Simulation summary

AlAuSr (No. 187) by r2SCAN -> density of states at the Fermi energy 0.58 per eV per atom
CuMoPt2 (No. 123), (110) face, slab thickness = 3.9 Å by EAM (force field) -> surface energy σ 2.35 J/m^2
In4Se3 (No. 58) by HSEsol -> calculated electronic band gap 0.64 eV [experiment: band gap = 0.62 eV (optical measurement)]
Ba6SSe3Te2 (No. 12) by r²SCAN+rVV10 shifted to the HSE06 gap -> n(0) 2.24, electronic dielectric constant 5.00, refractive index at a wavelength of 589 nm 2.40, birefringence Δn at long wavelengths 0.003, Δn at 589 nm 0.008, photon energy hν at the 1 per micron onset of direct absorption 2.77 eV
orthoferrite FeO3Y, (121) face, O-terminated, with 2 O, O and O beneath, from the bulk band edges by r²SCAN+U -> E_vac − E_CBM 3.81 eV
CrTiW6 (No. 123) by r2SCAN -> Im ε_inter at ħω = 0.5 eV 59, Im ε_inter at ħω = 0.75 eV 41, Im ε_inter at ħω = 1 eV 40, Im ε_inter at ħω = 1.25 eV 36, Im ε_inter at ħω = 1.5 eV 32, Im ε_inter at ħω = 2 eV 26
N6Pa2Sr3Zr (No. 12) by r2SCAN -> Fermi-level DOS projected onto Sr 4d orbitals (per eV per Sr atom) 0.58, Fermi-level DOS projected onto Pa 6d orbitals (per eV per Pa atom) 0.28, Fermi-level DOS projected onto Pa 5f orbitals (per eV per Pa atom) 1.38, Fermi-level DOS projected onto Zr 4d orbitals (per eV per Zr atom) 1.06, Fermi-level DOS projected onto N 2p orbitals (per eV per N atom) 0.048
AuCsF6Rb (No. 8), +1% isotropic strain within the (010) plane by r²SCAN+SOC (remark: doubtful: the average over energy may be far from the value at the Fermi level itself, and can even change the other way) -> electronic DOS in a window of about ±0.2 eV centered on the Fermi energy 0.602 states/eV per atom
Fe2ScZr (No. 123) by r²SCAN + SOC -> magnetic anisotropy constant K 0.17 MJ/m³, magnetic hardness parameter 1.04, theoretical maximum energy product 40 kJ/m³, spin contribution to the magnetization 0.45 T
BiCdP (No. 5) by r²SCAN+rVV10 -> D_calc 7.16 g/cm³, ΔE vs. competing phases 117 meV atom⁻¹, crystal binding energy relative to isolated atoms 2.45 eV per atom, N(EF) 0.01 per eV per atom
Ru5SiSn2 (No. 139) by PET-OMat-S (machine-learned potential) (remark: doubtful: it relaxed to a cell whose proportions differ from the given one's by over 8%) -> volume per atom 15.2 Å³ per atom
NpO5P (No. 62) by r²SCAN+U -> max. atomic-sphere spin moment ms 1.82 μB, min E(other magnetic orders) − min E(altermagnetic orders) -0.6 meV per magnetic atom
GaMnSi (No. 43) by r2SCAN -> D_calc 6.58 g/cm³, ΔE vs. competing phases 145 meV atom⁻¹, crystal binding energy relative to isolated atoms 3.66 eV per atom
LaNi3Pt2 (P6/mmm) by r²SCAN + SOC -> spin contribution to the magnetization 0.23 T
Ba3Sc4O9 (R-3) by r2SCAN -> Pugh's ratio B/G 1.96, vl 6.46 km/s, transverse sound velocity 3.56 km/s, average sound velocity 3.97 km/s, Debye temperature (ΘD) 486 K, κ_min 1.3 W/(m K)
Ba2IO4P (No. 14) by r2SCAN -> calculated electronic band gap 5.02 eV
Au4Mn3Pd2 (No. 2) by r2SCAN -> Mn-site μ_spin magnitude (incl. SOC) 4.23 μB
F5GaZn (No. 71) by r2SCAN -> energy above the ground-state hull 60 meV atom⁻¹, crystal binding energy relative to isolated atoms 3.95 eV per atom, D_calc 4.40 g/cm³
Al3V2 (No. 12) by PBEsol -> electronic DOS in a window of about ±0.2 eV centered on the Fermi energy 0.402 states/eV per atom
CoGa5Ir4 (No. 123) by r2SCAN -> elastic tensor component C11 361 GPa, elastic tensor component C12 157 GPa, elastic tensor component C13 183 GPa, elastic tensor component C33 309 GPa, elastic tensor component C44 84.1 GPa, elastic tensor component C66 83.9 GPa
GeHg3O4 (No. 1), +1.5% isotropic strain within the (100) plane by TASK -> calculated direct gap Eg,dir 3.123 eV
AlCa3O (No. 221) by r2SCAN -> enthalpy of formation -1.40 eV per atom
Ca3CoIrO6 (R-3c) by r2SCAN -> energy above the ground-state hull 64 meV atom⁻¹, crystal binding energy relative to isolated atoms 5.43 eV per atom, D_calc 5.91 g/cm³, formation energy with SOC -2.238 eV per atom, E_coh with spin-orbit coupling 5.36 eV per atom
Cs2H5HgRb (No. 140) by r2SCAN -> magnitude of the Rb quadrupole coupling constant 6.32 MHz, highest zero-field quadrupole resonance frequency of the Rb nuclei 3.16 MHz